Calculated properties

compound & space group & system & method & remark & result & experimental value \\
\hline
PdCo₈ & I4/mmm & under biaxial strain of +1% in the (001) plane & r²SCAN+rVV10 & - & magnetic moment per atom 1.69 μB per atom & - \\
ZnTeO₃ & Pbca & temperature: 300 & hybrid DFT (HSE06) & - & lattice part of the thermal conductivity parallel to c at 300 K (Boltzmann transport theory, HSE06 hybrid DFT) 1.24 W/(m·K) & - \\
CaLa₂ThN₄ & I4/mmm & (100) surface plane, thickness t = 5.1 Å & hybrid DFT (HSE06) & - & mean nearest-neighbour distance 2.289 Å; film thickness (nucleus to nucleus) 2.567 Å; shortest interatomic distance d_min 2.220 Å & - \\
HfTi₂Zn₃ & P4/mmm & - & DFT (PBEsol) & - & bulk modulus B0 127 GPa & - \\
LiTlNpCl₆ & P3̄1c & - & hybrid DFT (HSE06) & - & theoretical energy band gap 2.96 eV & - \\
FeNiSi & P6₃/mmc & - & PET-OMat-S (machine-learned potential) & without LO-TO splitting & highest optical phonon frequency at Γ 387 cm-1 & - \\
Ti₈CoZn₃ & P4/mmm & applied [110]–[001] shear of +1.5% & DFT (r2SCAN) & - & electronic DOS in a window of about ±0.4 eV centered on the Fermi energy 0.751 states/eV per atom; spin polarization near EF 1.69 %; maximum site-projected spin moment 1.219 Bohr magnetons; energy relative to the unstrained structure 1.260 meV atom⁻¹; shear stress 1.690 GPa & - \\
Mo2Cr & Cmcm & - & DFT (r2SCAN) & - & log-log slope of magnetic moment versus volume 6.94; bulk modulus 210 GPa & - \\
Na₂Pd(SeO₃)₂ & C2/m & - & DFT (r2SCAN) & - & E_hull 4 meV atom⁻¹; cohesive energy 3.75 eV atom⁻¹; theoretical density 3.88 g/cc & - \\
GaRhF6 & C2/m & - & r²SCAN+rVV10 & - & principal component of the electric field gradient at the gallium site -3.39 ×10²¹ V/m²; Ga quadrupolar asymmetry parameter ηQ 0.47; magnitude of CQ(Ga) 14.0 MHz; highest nuclear quadrupole resonance frequency of gallium 7.26 MHz; principal component of the electric field gradient at the rhodium site 5.02 ×10²¹ V/m²; Rh quadrupolar asymmetry parameter ηQ 0.38 & - \\
C₁₆H₁₉N₂Sb & P1̄ & - & r²SCAN+rVV10 & - & principal component of the electric field gradient at the antimony site -39.5 ×10²¹ V/m²; Sb quadrupolar asymmetry parameter ηQ 0.23; magnitude of CQ(Sb) 519 MHz; highest nuclear quadrupole resonance frequency of antimony 154 MHz & - \\
Ag₂BeSnSe₄ & I4̄2m & (112) surface plane & r²SCAN+rVV10 & may be polar & surface energy σ 0.50 J m⁻² & - \\
CdZn₂O₃ & P3m1 & under biaxial strain of +1.5% in the (101̄0) plane & DFT (r2SCAN) & - & energy relative to the unstrained structure 3.004 meV atom⁻¹; mean in-plane stress σ∥ (positive = tensile) 2.501 GPa & - \\
NaZrPO₅ & C2/c & - & B1WC & - & theoretical energy band gap 5.74 eV & - \\
PtSnMoS6 & P312 & sheet, 1 layer & HSE12s & doubtful: the cells may differ in a second way, such as a distortion that only some of them made, so their differences needn't come from the stated change & surface ionisation energy 6.14 eV & - \\
C₅H₄CuO₄ & P4₁2₁2 & - & hybrid DFT (HSE06) & - & largest unsigned sphere-projected magnetic moment among copper sites 0.75 Bohr magnetons & - \\
monolayer platinum diselenide stacked on monolayer zirconium disulfide & - & - & r²SCAN+rVV10 & - & Eb 14.4 meV/Å²; d_interlayer 3.36 Å; interface dipole barrier -0.100 eV & - \\
defect chalcopyrite HgGa2Te4 & I-4 & at 600 K & r²SCAN+rVV10 & - & κ_lat 0.90 W/(m·K); monoisotopic lattice thermal conductivity 0.91 W/(m·K); phonon thermal conductivity κph in grains of size 100 nm 0.61 W/(m·K); lattice contribution to the thermal diffusivity 0.70 mm²/s; CV 1.29 MJ/(m³ K); heat-capacity-weighted anharmonic linewidth (% of frequency) 3.5 & - \\
CsK₂V₃F₁₂ & P1̄ & - & r²SCAN+U & - & spin splitting between the valence band edges 3.09 eV; opposite-spin CBM relative to the overall CBM 1.23 eV & - \\
Ba₃OSe₂ & C2/c & evaluated at temperature T = 300 K & r²SCAN+rVV10 & - & phonon frequency below which 50% of the heat is carried 25 cm-1; phonon frequency below which 90% of the heat is carried 257 cm-1 & - \\
Au₂Se & P4/nmm & - & r²SCAN+rVV10 & - & first moment of the normalized phonon density of states 104 cm-1; first-moment Debye temperature 199 K; widest phononic band gap 26 cm-1; phonon zero-point energy EZP 19.3 meV atom⁻¹; constant-volume specific heat capacity at 298 K 0.154 kJ/(kg K) & - \\
Eu₂ZnP₂ & Cmc2₁ & - & DFT (r2SCAN) & - & volume per atom 23.5 Å^3/atom & volume 24.29 Å³/atom (200 K, diffraction) \\
Mn₆FeSnN₂ & P4/mmm & - & DFT (r2SCAN) & - & abs. cross section per particle volume (small sphere in water, 400–700 nm) 16 μm²/μm³; abs. cross section per particle volume (small sphere in water, 700–1350 nm) 6.2 μm²/μm³ & - \\
Ti6VMn6Fe2Ga2Si & C2/m & - & DFT (r2SCAN) & - & theoretical density 6.29 g/cc; cohesive energy 4.27 eV atom⁻¹; density of states at the Fermi level 0.701 per eV per atom & - \\
Ta2WRh9 & P4/mmm & - & DFT (r2SCAN) & - & principal component of the electric field gradient at the tantalum site 0.42 ×10²¹ V/m²; Ta quadrupolar asymmetry parameter ηQ 0.00; magnitude of CQ(Ta) 32.1 MHz; highest nuclear quadrupole resonance frequency of tantalum 6.88 MHz & - \\
NaRhGa & P4/nmm & - & DFT (PBEsol) & - & elastic tensor component C33 40.98 GPa; elastic tensor component C44 4.26 GPa; Poisson's ratio (Hill) 0.301 & - \\
CaCu₄S₃ & R3̄m & - & DFT (r2SCAN) & - & theoretical energy band gap 0.45 eV & - \\
BaCu(CO3)F2 & P63/m & - & DFT (r2SCAN) & - & single-axis rms displacement u_rms (Ba, 0 K) 0.038 Å; single-axis rms displacement u_rms (Cu, 0 K) 0.045 Å; single-axis rms displacement u_rms (C, 0 K) 0.051 Å; single-axis rms displacement u_rms (O, 0 K) 0.060 Å; single-axis rms displacement u_rms (F, 0 K) 0.067 Å & - \\
TaWMo₂P₄ & Amm2 & - & hybrid DFT (HSE06) & doubtful: it includes the strain energy of another functional's geometry & formation energy -0.76 eV atom⁻¹ & - \\
Nb₂PdS₆ & C2/m & - & HSE06 + SOC & - & intrinsic σ/τ along the most conductive axis at 300 K 11 ×10¹⁸ per Ω m s; intrinsic σ/τ along the most conductive axis at 600 K 28 ×10¹⁸ per Ω m s; intrinsic σ/τ along the most conductive axis at 900 K 46 ×10¹⁸ per Ω m s; electrical conductivity divided by relaxation time (undoped, second-best conducting axis, 300 K) 1.5 ×10¹⁸ per Ω m s; electrical conductivity divided by relaxation time (undoped, second-best conducting axis, 600 K) 3.8 ×10¹⁸ per Ω m s; electrical conductivity divided by relaxation time (undoped, second-best conducting axis, 900 K) 6.2 ×10¹⁸ per Ω m s & - \\
Mg₂CdZnSe₃S & Cm & - & PET-OMAD-S (machine-learned potential) & - & Hill-averaged shear modulus GH 16.64 GPa; isotropic Young's modulus in the Voigt–Reuss–Hill (VRH) scheme 45.18 GPa; Γ-point frequency of the computational cell's topmost phonon branch 324.8 cm-1; ΔE_mix vs. I4̄2m Mg₂CdZnSe₄ and I4̄2m Mg₂CdZnS₄ 3.380 meV atom⁻¹; Poisson's ratio (Hill) 0.357; longitudinal wave velocity of the polycrystalline aggregate 4.245 km/s & - \\
Ti₃Rh₂IrGa₃ & P6̄2m & - & DFT (r2SCAN) & - & Im ε_inter at ħω = 0.5 eV 16; Im ε_inter at ħω = 0.75 eV 31; Im ε_inter at ħω = 1 eV 33; Im ε_inter at ħω = 1.25 eV 26; Im ε_inter at ħω = 1.5 eV 21; Im ε_inter at ħω = 2 eV 29 & - \\